DFT results

[DFT-r2SCAN] CaAuSb (P63mc): atomic volume = 25 A^3/atom; vs experimental value: CaAuSb (P63/mmc): volume 23.85 Å³/atom (diffraction)
[PBE+D3(BJ)] Nb2InScS4Se4 (Cm, no. 8): atomic volume = 22 A^3/atom
[DFT-PBE] IrCoCu2Al4 (Cmm2), +2.25% uniaxial strain along [010]: atomic volume = 13 A^3/atom
[DFT-r2SCAN] Pb2CaSrTe4 (P4/mmm, no. 123): atomic volume = 35 A^3/atom
[DFT-r2SCAN] Zr3P2Te (R-3m): atomic volume = 21 A^3/atom
[DFT-r2SCAN] AgSr2LiH6 (P4/mmm, no. 123): atomic volume = 12 A^3/atom
[DFT-r2SCAN] half-Heusler IrHfSb: atomic volume = 21 A^3/atom
[DFT-PBEsol] NaLuHg2O4 (C2/m): atomic volume = 16 A^3/atom